Simulation summary

1. Y2Rh3PdGe4 [#115]: DFT (r2SCAN) absorption of a small sphere in water (400 to 700 nm) 23 μm²/μm³, absorption of a small sphere in water (700 to 1350 nm) 5.8 μm²/μm³
2. BiSbS3 [#62]: HSE06+D3 calculated least direct gap 1.62 eV, calculated band gap with spin-orbit coupling 1.28 eV, density 6.09 g/cm³, energy above competing phases 2 meV/atom
3. ilmenite-type magnesium metagermanate [#148]: DFT (r2SCAN) (remark: without LO-TO splitting) top optical phonon 714 cm-1; vs expt.: highest zone-centre phonon 722 cm⁻¹ (powder, Raman and infrared spectroscopy)
4. Ba2Ag4GeSb3 [P-4m2]: r2SCAN+rVV10 states at Fermi level with spin-orbit coupling 0.33 per eV per atom
5. PbInS2Br [#11]: r2SCAN+rVV10 hole mass (along b) 0.23 m_e, hole mass (along c) 3.0 m_e, hole mass (normal to the bc plane) 19 m_e
6. magnesium niobate [#60]: DFT (r2SCAN) shear modulus 76 GPa, Young's modulus 195 GPa
7. YBiTe3 [#166], temperature: 600, bands: hse06, carriers: holes, doping: 19: phonons at Γ and the response to a field (r2SCAN+rVV10) static permittivity, as AMSET was given it 34.9, polar phonon's effective energy 16 meV
8. NaMo3Re3Te6Se2 [#146]: r2SCAN+rVV10 density 8.32 g/cm³, energy above competing phases 5 meV/atom, cohesive energy 4.59 eV/atom
9. TlRu(PO4)2 [#148]: DFT (r2SCAN) mean Bader basin volume (Tl) 31.9 Å³, mean Bader basin volume (Ru) 9.6 Å³, mean Bader basin volume (P) 2.9 Å³, mean Bader basin volume (O) 15.1 Å³
10. Ca3LaGaSb4 [Pmn21]: DFT (r2SCAN) volume 31 Å³/atom
11. Co3Zn2 [R-3m]: DFT (r2SCAN) states at the Fermi level per eV per atom of its element (Co 3d) 0.72, states at the Fermi level per eV per atom of its element (Zn 3d) 0.012
12. Sr2YSbO6 [P21/c], electrons: HSE06+SOC highest power factor over relaxation time (300 K) 6.8 ×10¹⁰ W/(m K² s), highest power factor over relaxation time (600 K) 23 ×10¹⁰ W/(m K² s), highest power factor over relaxation time (900 K) 42 ×10¹⁰ W/(m K² s)
13. NaNpTe2O8 [P-1]: hybrid DFT (HSE06) calculated band gap 2.2 eV
14. Cs2Al2N2S [C2/m]: hybrid DFT (HSE06) calculated band gap 2.5 eV
15. BaZn(BO3)F [#174], Si dopant on a B site, optimal growth conditions for forming the defect: r2SCAN with HSE06 band edges formation energy with Fermi level at valence band top (charge +1) -0.24 eV, formation energy with Fermi level at valence band top (charge 0) 2.83 eV, formation energy with Fermi level at valence band top (charge -1) 6.77 eV
16. alumina(11-23) [R-3c]/cadmium diphosphide (100) [Pna21] interface: r2SCAN+rVV10 work of separation 0.744 J/m², shortest distance across 2.23 Å, interface dipole 0.127 eV
17. ordered Hg0.25Zn0.75Te [#38]: DFT (r2SCAN) volume 30 Å³/atom
18. potassium(110) coating on beryllium oxide (11−20): r2SCAN+rVV10 with HSE06 band edges electron barrier 3.01 eV
19. Cu2Au3Al2 [C2/m]: DFT (r2SCAN) reflectance (450 nm) 60 %, reflectance (550 nm) 66 %, reflectance (633 nm) 69 %, reflectance (650 nm) 70 %
20. CoIr4Ga5 [#123]: DFT (r2SCAN) resistivity times mean free path along worst axis 60.4 ×10⁻¹⁶ Ω m²
21. Mn2InMo3Se8 [#166]: hybrid DFT (HSE06) calculated band gap 1.3 eV
22. NbAl3 on Si(001): r2SCAN with HSE06 band edges (remark: this method failed its lab check) electron barrier 0.34 eV, hole barrier 0.78 eV
23. Sc4NiRu2Sn [#166]: DFT (r2SCAN) interband ε2 (3 eV) 15, interband ε2 (5 eV) 10
24. InSn2GeTe4 [P2/m]: r2SCAN+rVV10 elastic constant (C11) 80.9 GPa, elastic constant (C12) 29.4 GPa, elastic constant (C13) 37.1 GPa, elastic constant (C22) 78.0 GPa, elastic constant (C23) 40.5 GPa, elastic constant (C33) 69.6 GPa
25. ordered SrTe0.5Se0.5 [#166]: r2SCAN+rVV10 field gradient Vzz (Sr) 0.131 ×10²¹ V/m², field gradient's asymmetry (Sr) 0.00, quadrupole coupling size (Sr) 0.968 MHz, highest NQR line (Sr) 0.161 MHz, field gradient Vzz (Te) 3.90 ×10²¹ V/m², field gradient's asymmetry (Te) 0.00
26. TiNbPd4Al2 [#164], superlattice, 2/2 stacking: MS-PBEl density of states within about 0.4 eV of the Fermi level 0.566 states/eV per atom
27. GdCuO3 [#62]: DFT (PBEsol) lowest optical phonon at the zone centre (negative if imaginary) 72.91 cm⁻¹
28. ordered Hf0.75Ti0.25O2 [#2]: DFT (r2SCAN) mean Bader basin volume (Hf) 9.7 Å³, mean Bader basin volume (Ti) 7.2 Å³, mean Bader basin volume (O) 12.1 Å³
29. IrSF [#156]: r2SCAN+rVV10 and r2SCAN elastic constant (C11) 229 GPa, elastic constant (C12) 67.9 GPa, elastic constant (C13) 33.4 GPa, elastic constant (C33) 44.7 GPa, elastic constant (C44) 23.2 GPa, elastic constant (C14) -15.0 GPa
30. tantalum disulfide (0001) [P63/mmc] on top of molybdenum disulfide (0001) [P63/mmc]: r2SCAN+rVV10 with HSE06 band edges (remark: this method failed a lab check: a barrier's change between two metals on one substrate) electron barrier 1.23 eV, hole barrier 0.220 eV
31. Cd3Zn3Se2Te4 [#6]: DFT (PBEsol) hole mass (harmonic mean over directions) 0.142 m_e
32. Ba2PuNbO6 [#12]: r2SCAN shifted to the HSE06 gap calculated onset above band gap 0.10 eV, onset of direct absorption at 10 per μm 1.93 eV, direct absorption at 589 nm 17 per μm, efficiency of an ideal solar cell 0.5 μm thick by direct absorption 25.5 %